First-principles data

Calculations on hole transport in Se3Y2 [#70] with HSE06 with spin–orbit coupling yield a thermoelectric power (TEP) at room temperature with doping of 1e+18 per cubic centimetre of 487 uV/K, a thermoelectric power (TEP) at room temperature with doping of 1e+19 per cubic centimetre of 292 uV/K, a thermoelectric power (TEP) at room temperature with doping of 1e+20 per cubic centimetre of 121 uV/K and a thermoelectric power (TEP) at room temperature with doping of 1e+21 per cubic centimetre of 26 uV/K.
With r²SCAN, we obtain for Ag2Au2Zn [Cmc21] an occupation n_4d per Ag atom of 9.9, a barycentre of the filled part of the Ag 4d band referenced to the Fermi energy of -4.79 eV, an occupation n_5d per Au atom of 9.8, a barycentre of the filled part of the Au 5d band referenced to the Fermi energy of -4.57 eV, an occupation n_3d per Zn atom of 10 and a barycentre of the filled part of the Zn 3d band referenced to the Fermi energy of -7.68 eV.
Calculations on PTm [#225] with r²SCAN yield an average Bader charge of Tm of 1.80 e and an average Bader charge of P of -1.80 e.
With r²SCAN, we obtain for HfCrP [Pnma] a bulk modulus K of 158 GPa.
Calculations on Cmcm TaB(010) on Fm-3m TiN(100) with r2SCAN+rVV10 yield a work of separation (WoS) of 2.81 J/m², a shortest film–substrate distance of 2.25 angstrom and a contact potential difference Φ(TaB) − Φ(TiN) of 1.68 eV.
Calculations on B2BaO6Ru [#167] with r²SCAN yield an average on-site plus induced spin moment μ_s per Ru of 2 μ_B.
Calculations on Ti2Si2O7 [C2/m] with r2SCAN+U yield a linear pressure coefficient of E_g of -4.2 meV/GPa, a computed volume deformation potential of the band gap a_V of 0.76 eV, a computed direct band gap deformation potential ∂E_g,dir/∂ln V of 0.94 eV, a d ln μ/d ln V of the magnetic moment μ of 0.20 and a B of 180 GPa.
Calculations on CuGa2LiS2Se2 [#5] with r²SCAN yield a direction-averaged hole mass m_h (harmonic mean) of 0.624 m0, a highest zone-center phonon frequency of the computed cell of 422.7 cm-1 and a mixing enthalpy with respect to I-42m LiCuGa2Se4 and I-42m LiCuGa2S4 of 2.735 meV atom⁻¹.
Calculations on CdRb2S4Sn2 [#45] with r²SCAN yield a formation enthalpy of -0.87 eV/atom.
With r2SCAN with HSE06 band edges, we obtain for a fluorine-on-oxygen substitution in BaO9Ti4 [#59] (Wyckoff position 4e at (0.25, 0.6, 0.94)) (remark: further charges may be stable) an emission FWHM at room temperature for hole capture in charge state 0 of 0.65 eV.
With HSE06+D3, we obtain for an isolated sheet of P2S3 [#31] (3-layer stack) a cleaving energy of 0.15 J/m².
With r²SCAN, we obtain for Ho2O2(SO4) [C2/c] (remark: 4f levels left out) a linear pressure coefficient of E_g of 18.2 meV/GPa, a computed volume deformation potential of the band gap a_V of -2.54 eV, a computed direct band gap deformation potential ∂E_g,dir/∂ln V of -2.11 eV and a B of 139 GPa.
Calculations on FeCoPtNi [Pmmm] (+0.5% biaxial strain in the (001) plane) with r²SCAN yield a net magnetic moment μ of 1.48 μ_B/atom. In experiments on unstrained Fe0.25Co0.25Ni0.25Pt0.25 (alloy, Fm-3m), the saturation moment per atom is 1.464 μB (magnetization isotherm at 50 K).
With r²SCAN, we obtain for GeNb2Sb2Si [#115] a stiffness coefficient c11 of 249 GPa, a stiffness coefficient c12 of 78.4 GPa, a stiffness coefficient c13 of 77.8 GPa, a stiffness coefficient c33 of 271 GPa, a stiffness coefficient c44 of 99.1 GPa and a stiffness coefficient c66 of 124 GPa.
With r2SCAN+U+rVV10, we obtain for I6MgRbV [#5] a distance between the nearest vanadium and iodine atoms of 2.76 angstrom, a distance between the nearest magnesium and iodine atoms of 2.89 angstrom and a distance between the nearest rubidium and iodine atoms of 3.57 angstrom.
Calculations on an indium-on-cadmium substitution in Cd2MgO4Zn [#74] (Wyck. 4a, frac. coords. 0 0 0) with HSE06 (remark: further charges may be stable) yield a transition level ε(0/1+) measured from the VBM of 1.92 eV and a transition level ε(0/1+) measured down from the CBM of 0.00 eV.
With r2SCAN+rVV10, we obtain for cubic CuAu3(110)/cubic PoO2(110) a shortest film–substrate distance of 1.95 angstrom and an interfacial dipole shift of 0.979 eV.
Calculations on FeKS3Ti [#63] with r²SCAN yield a V_zz(Ti) of -1.64 ×10²¹ V/m², an electric field gradient asymmetry η at the titanium nucleus of 0.61, a modulus of the titanium nuclear quadrupole coupling e²Qq/h of 9.80 MHz and a max. NQR freq. (Ti) of 2.02 MHz.
Calculations on Mn4Pd5Pt [#12] with r²SCAN yield a product of resistivity and electron mean free path along the least favourable axis of 32.0 ×10⁻¹⁶ Ω m².
Calculations on MnCr2Se4 [C2/m] (at 300 K) with r²SCAN yield a phonon frequency at 50% of cumulative κ_lat (grain size 100 nm) of 76 cm-1 and a phonon frequency at 90% of cumulative κ_lat (grain size 100 nm) of 145 cm-1.
Calculations on a magnesium-on-indium substitution in In2SeTe2 [#9] (4a position (0, 0.09, 0), optimal growth conditions for forming this defect) with r2SCAN+rVV10 with HSE06 band edges yield a defect formation energy with E_F halfway between the VBM and CBM of 0.83 eV.
With LAK, we obtain for AlGaHf6N [#216] a density of states N(E) averaged over approximately E_F ± 0.2 eV of 0.790 states/eV per atom.
Calculations on AgMgY2 [#225] with r²SCAN yield an average Bader volume per Y atom of 20.1 Å³, an average Bader volume per Mg atom of 25.0 Å³ and an average Bader volume per Ag atom of 37.4 Å³.
With r²SCAN, we obtain for NTi2Zr [#65] a temperature coefficient of resistivity at room temperature of 0.43 % per K, an electrical resistivity at 77 K of 1.8 μΩ-cm, a resistivity of a 8 nm nanowire along the most favorable of the three axes at room temperature of 30 μΩ-cm, a 300 K current-weighted mean free path of conduction electrons of 9.8 nm, a Drude scattering time τ at room temperature of 19 fs and an electronic contribution to the thermal conductivity at room temperature (Wiedemann–Franz law) of 36 W/mK.